Compound	Space group	System	measured	Theory	Bulk elastic modulus [GPa]
N2TaTi	P31m, No. 157	-	-	SevenNet-0 (machine-learned potential)	259
Ga6Mg2Y	P6/mmm, No. 191	-	-	r2SCAN	62
Ga2Al2Te3Se3	P1	-	-	PET-OMat-S (machine-learned potential)	26
ordered HfBr2.5Cl0.5	Amm2, No. 38	-	-	r2SCAN+D3(BJ)	14
hexagonal B2Ta	-	-	bulk modulus = 336.3 GPa (AlB2-type hexagonal, powder, equation of state from high-pressure X-ray diffraction)	PBEsol	320
AsMgPSi	I212121, No. 24	1/1 superlattice	-	PBEsol	69
AuGa2Ti2	P4/mbm, No. 127	-	-	r2SCAN	135
Ni2SiZr	P63/mmc, No. 194	-	-	r2SCAN	187
SeV	P63/mmc, No. 194	-	-	r2SCAN	84
Ba2BiCu2S5	C2/m, No. 12	-	-	r2SCAN	55
In4NiPr	Cmcm, No. 63	-	-	r2SCAN	74
Ir3Ge	I4/mcm	-	-	PBEsol	312
Li2TiF6	P-31m	-	-	PET-MAD-S 1.6+D3(BJ) (machine-learned potential)	68
F6GeMn	P-1, No. 2	-	-	PBEsol	19
SrPt2P	P6222	-	-	r2SCAN	123
MoNiSb2	P63/mmc, No. 194	-	-	PBEsol	143
C3Nb4V2	P31m, No. 157	-	-	SevenNet-l3i5 (machine-learned potential)	187
CaO6SrTeZn	Cm, No. 8	-	-	MACE-MPA-0+D3(BJ) (machine-learned potential)	133
Mn2VTe4	C2/m	-	-	r2SCAN	53
Ru3W	P-6m2, No. 187	-	-	r2SCAN	327
Ir2Mn	Pnma, No. 62	-	-	r2SCAN	250
Hf3Sb4Ta	R3, No. 146	-	-	PBEsol	130
Be3HgTe4	P-43m	-	-	MACE-MPA-0 (machine-learned potential)	62
Ba3InRh3	Cmcm, No. 63	-	-	r2SCAN	48